DFT results

the RPA on formation and cohesion (on PBEsol's orbitals) gives YAP (yttrium monoaluminate) a cohesive energy in the random-phase approximation of 6.53 eV atom⁻¹ and a formation energy E$_{f}$ at the RPA level of -3.65 eV atom⁻¹. Experiment gives YAlO3 (Pnma) a formation enthalpy of -1813.4 kJ/mol (perovskite, 298 K).

the RPA on formation and cohesion (on PBEsol's orbitals) gives rock-salt TiN [Fm-3m] a cohesive energy in the random-phase approximation of 6.33 eV atom⁻¹. Experiment gives it a cohesive energy of 305 kcal/mol.

the RPA on formation and cohesion (on PBEsol's orbitals) gives intermetallic TiRh$_{2}$Be [Fm$\bar{3}$m, no. 225] a cohesive energy in the random-phase approximation of 5.42 eV atom⁻¹.

the RPA on formation and cohesion (on PBEsol's orbitals) gives L10 CuAu a cohesive energy in the random-phase approximation of 3.29 eV atom⁻¹ and a formation energy E$_{f}$ at the RPA level of -0.08 eV atom⁻¹. Experiment gives it a formation enthalpy of -18 kJ/mol, or -0.0932 eV per atom (at 320 K, by liquid tin solution calorimetry).